Rb2NaAlCl6 [Fm-3m]; r²SCAN+rVV10; elastic stiffness C11: 56.3 GPa; elastic stiffness C12: 14.7 GPa; elastic stiffness C44: 14.8 GPa
La2S2Si2Sr [R-3m]; DFT (PBEsol); atomic volume: 23.6 Å³ per atom
BaMnO8S2 [R-3]; r²SCAN+U; average self-force constant of Ba: 78 N/m; average self-force constant of Mn: 126 N/m; average self-force constant of S: 1236 N/m; average self-force constant of O: 356 N/m
Ca2BiScO6 (calcium bismuth scandium oxide) [P21/c], neutral Bi vacancy defect (Vac_Bi), Bi-rich regime; DFT (r2SCAN); defect formation energy: 8.87 eV
NaPb2BiBr8 (sodium lead bismuth bromide) [P2/m]; r²SCAN+rVV10; electron density-of-states effective mass: 3.7 mₑ; conduction band effective density of states N_c at room temperature: 1.8e+20 cm⁻³; energy separation to the next conduction band: 0.00 eV; m_h: 0.99 mₑ; hole DOS effective mass: 1.1 mₑ; valence-band effective DOS at room temperature: 2.8e+19 cm⁻³
LiSn2As3 (lithium tin arsenide) [Cc]; r²SCAN+rVV10; shear modulus of elasticity: 21 GPa; Young modulus: 54 GPa
LiNiPO4 (lithium nickel phosphate) [Cmcm]; r²SCAN+U and HSE06; ε_inf: 3.06; ε_0 − ε_∞: 5.31; index of refraction (n): 1.75; linear birefringence: 0.027; optical reflectivity at photon energies below E_g: 0.074; electronic polarizability α_e: 6.50 Å³ per formula unit [measured: LiNiPO4 (Pnma): refractive index = 1.698 (single crystal, at 632.8 nm, least principal value, Brewster angle)]
ScHf2Sb (scandium hafnium antimonide) [P42/mmc]; DFT (r2SCAN) (remark: the magnetic order is undecided); net magnetization: 0.04 μ_B/atom
Sr2CuAlO5 (strontium copper aluminum oxide) [Ima2]; DFT (r2SCAN); ΔH_f: -2.48 eV atom⁻¹
GaScO3 (gallium scandium oxide) [R3m]; DFT (PBEsol); theoretical direct gap E_g,dir: 2.060 eV
orthorhombic lanthanum gallate [Pnma], H interstitial (H_i); r²SCAN, against HSE06's band edges; defect donor level below the conduction band edge: 1.20 eV; depth of the deepest CTL from the closest band edge: 1.20 eV; energy of the defect's acceptor level (E_VBM = 0): 4.21 eV; H⁺ interstitial formation energy at the valence band edge: -1.34 eV
AuAlTe2 (gold aluminum telluride) [Ibam], H interstitial (H_i); r²SCAN+rVV10; change in total magnetization of the cell upon insertion of one H atom: 0.00 μ_B
Im-3m W(110) on Pnma MoO3(100); r²SCAN+rVV10 with HSE06 band edges (remark: this method failed a lab check: a barrier's change between two metals on one substrate); electron Schottky barrier: 0.135 eV; hole Schottky barrier: 3.07 eV
BaGa2Te4 (barium gallium telluride) [Cccm]; r²SCAN+rVV10; closest Ga–Te contact distance: 2.62 Å; closest Ba–Te contact distance: 3.57 Å
ML WSe2/HfTe2; r²SCAN+rVV10 with HSE06 band edges (remark: this method failed a lab check: a barrier's change between two contacts, against spectra); electron Schottky barrier: 1.34 eV; hole Schottky barrier: 0.413 eV
Mo(110)/scheelite-type CaMoO4(001) stack; r²SCAN+rVV10; interfacial distance: 1.78 Å
Ta-W-Mo compound TaWMo [Fmm2]; DFT (r2SCAN); principal component of the electric field gradient at the molybdenum site: -1.62 ×10²¹ V/m²; asymmetry parameter η of the Mo EFG tensor: 0.88; magnitude of C_Q(Mo): 0.859 MHz; highest nuclear quadrupole resonance frequency of molybdenum: 0.232 MHz
Rb4AuBr3 (rubidium gold bromide) [Cmmm]; r²SCAN+rVV10; atomic volume: 40.2 Å³ per atom
La-Y-Ni-Ga compound La2YNi4Ga2 [C2/m]; DFT (r2SCAN); mean La Bader volume: 22.6 Å3; mean Y Bader volume: 17.0 Å3; mean Ni Bader volume: 17.6 Å3; mean Ga Bader volume: 18.8 Å3
Zr4N (zirconium nitride) [Pm-3m]; DFT (r2SCAN); atomic volume: 19.0 Å³ per atom
EuPt2 [Fd-3m]; r²SCAN+U; mean combined spin moment of each Eu atom and the polarization it induces: 7.17 μ_B
Pb3P4 (lead phosphide) [P-43m]; PET-OMat-S (machine-learned potential); lowest zone-center optical phonon frequency (negative if imaginary): 71.70 cm⁻¹
Li4Ni3Mn3W2O16 [Cm]; r²SCAN+U; maximum on-site magnetic moment: 3.29 μ_B; μ_0M_s: 0.04 T; energy gain of the FM state over the most stable alternative spin configuration: -28 meV per magnetic atom
Ta2PtTe7 (tantalum platinum telluride) [C2/m]; hybrid DFT (HSE06); theoretical band gap: 0.00 eV